Calculated properties

Formula, Symmetry, Case, measured, Method, Remark, Result
HgZnF4, I41/a, no spin, -, r2SCAN meta-GGA, -, mass density 7.26 g cm⁻³; atomization energy per atom 2.98 eV per atom
Al4BaSb2O12, No. 87, at 600 K, -, r2SCAN meta-GGA, -, cubic anharmonicity of the forces at classical thermal amplitudes as a percentage of the harmonic term 16; four-phonon scattering as a percentage of all scattering of heat-carrying phonons 7; off-diagonal contribution to lattice thermal conductivity in percent 19
AgNH3Br, No. 11, "(001) slab, top layer H, then 2 H", -, r2SCAN+rVV10, -, Δz of surface H (positive away from the slab center) 0.00 Å
La3MoN5, I4/mcm, -, -, r2SCAN meta-GGA, -, energy above the ground-state hull 12 meV per atom; atomization energy per atom 5.99 eV per atom; mass density 6.85 g cm⁻³
GaInCu2Te4, No. 82, holes, -, r2SCAN + SOC, "The undoped crystal's own electrons and holes change the coefficient by 10 μV/K or more up to 10¹⁸ per cm³ at 600 K and up to 10¹⁹ at 900 K, and the second set's often at heavier doping and lower temperature too. Those values, of which some even have their sign reversed, hang on the gap, and on giving electrons and holes the same relaxation time. r2SCAN usually makes a gap too narrow. HSE06 gives these bands a gap of 1.00 eV", "S (600 K, doping 1e+18 cm⁻³) 496 μV K⁻¹; S (600 K, doping 1e+19 cm⁻³) 345 μV K⁻¹; S (600 K, doping 1e+20 cm⁻³) 168 μV K⁻¹; S (600 K, doping 1e+21 cm⁻³) 67 μV K⁻¹"
PdFeZr4, No. 124, -, -, r2SCAN meta-GGA, -, electric field gradient Vzz at Zr -7.55 ×10²¹ V/m²; EFG asymmetry (Zr) 0.95; magnitude of the Zr quadrupole coupling constant 32.1 MHz; highest Zr NQR frequency 8.56 MHz; electric field gradient Vzz at Fe -2.59 ×10²¹ V/m²; EFG asymmetry (Fe) 0.93
B2 MgY, No. 221, -, formation enthalpy = -25.2 kJ/mol (powder), r2SCAN+rVV10, -, formation energy from the elements -0.12 eV per atom
cubic BaS(100)/rhombohedral Ba2NF(10-14) heterojunction, -, -, -, r2SCAN+rVV10 with HSE06 band edges, -, barrier height for holes going from BaS to Ba2NF -1.64 eV; barrier height for electrons going from Ba2NF to BaS -0.413 eV
La5Si3N9, No. 64, "(110) slab, top layer a half layer of La4N4, then La, from the bulk band edges", -, HSE06 hybrid DFT, -, CBM depth below vacuum 0.36 eV
Sn2BeMgP4, No. 82, "(112) slab, top layer 2 P (out of 3 P), then MgBeSn2, from the bulk band edges", -, HSE06 hybrid DFT, -, valence band maximum below the vacuum level 5.94 eV
antimony replacing silicon at the interface between type-B NiSi2(111) and Si(111), -, 1.95×10¹⁴ per cm², -, HSE06 hybrid DFT, a nearly equal site gives another shift; a lone dopant may differ; an idealized interface; the same calculation in r2SCAN failed its lab check, "relative energy when substituting for Si in the bulk-like region of Si (main interface site = 0) 0.77 eV; solute energy relative to the main interface site (Si site, third atomic layer on the Si side) 0.38 eV; relative energy E_rel on a lattice site in the 1st atomic plane of Si (main interface site taken as zero) 0.13 eV; ΔE vs. main interface site (Si site, NiSi2 atomic layer 1) 0.00 eV; ΔE (substituting for Si in bulk NiSi2, relative to the main interface site) 1.42 eV"
TlPd2H, No. 119, -, -, r2SCAN+rVV10, -, computed Eg 0.00 eV
FeMn3As4, No. 10, -, -, r2SCAN + SOC, -, Fe orbital moment for magnetization along the b axis 0.065 μB
CuYTeS, No. 14, vacant copper site, -, DD-RSH-CAM, -, (0/−) charge transition level above the VBM 0.01 eV; (0/−) charge transition level below the CBM 1.16 eV
AlPtCa2O6, No. 14, -, -, r2SCAN meta-GGA, -, Ca RMS displacement per axis at 298 K 0.078 Å; Pt RMS displacement per axis at 298 K 0.048 Å; Al RMS displacement per axis at 298 K 0.061 Å; O RMS displacement per axis at 298 K 0.075 Å
NbMoRuCo, F-43m, -, -, PET-OMat-S (machine-learned potential), -, G_VRH 51.96 GPa; modulus of elasticity (Hill average) 143.1 GPa; C11 230.3 GPa; C12 174.8 GPa; C44 78.98 GPa; ν_VRH 0.377
PtNbTa2S8, No. 25, -, -, r2SCAN+D3(BJ), without LO-TO splitting, highest-frequency Γ mode without LO–TO splitting 397 cm-1
cubic AgSbF6(110)/orthorhombic ScAlN2(110) [wurtzite (10-10)] heterojunction, -, -, -, r2SCAN+rVV10 with HSE06 band edges, -, barrier height for holes going from AgSbF6 to ScAlN2 -1.69 eV; barrier height for electrons going from ScAlN2 to AgSbF6 -2.57 eV
Ru3Zr2Sb2, No. 160, -, -, "r2SCAN with the gap of HSE06, with independent particles", -, "k (film, λ = 365 nm) 2.73; 365 nm refractive index (RI) of the film 4.01"
ZrCuNaS3, No. 63, "fluorine substituting for sulfur, site 8f at 0 0.37 0.56, in the growth that favours it most", -, r2SCAN with HSE06 band edges, further charges may be stable, formation energy at the VBM for charge state +1 0.13 eV
Sn2InBr5, No. 140, holes, -, HSE06 + SOC, -, "S (600 K, doping 1e+18 cm⁻³) 712 μV K⁻¹; S (600 K, doping 1e+19 cm⁻³) 514 μV K⁻¹; S (600 K, doping 1e+20 cm⁻³) 315 μV K⁻¹; S (600 K, doping 1e+21 cm⁻³) 118 μV K⁻¹"
K3Bi2V3O12, C2/c, -, -, r2SCAN meta-GGA, -, magnetization M 0.00 μB/atom
SnCrInF6, No. 156, -, -, r2SCAN+U+rVV10, -, Pugh's ratio B/G 1.83; speed of sound (longitudinal) 3.00 km/s; transverse sound velocity 1.69 km/s; average sound velocity 1.87 km/s; Debye temperature 224 K; minimum lattice thermal conductivity 0.57 W m⁻¹ K⁻¹
SbPbF7, No. 2, -, -, HSE06+BSE, -, exciton binding energy (lowest direct state) 1.123 eV; n at 589 nm including e–h interaction 1.739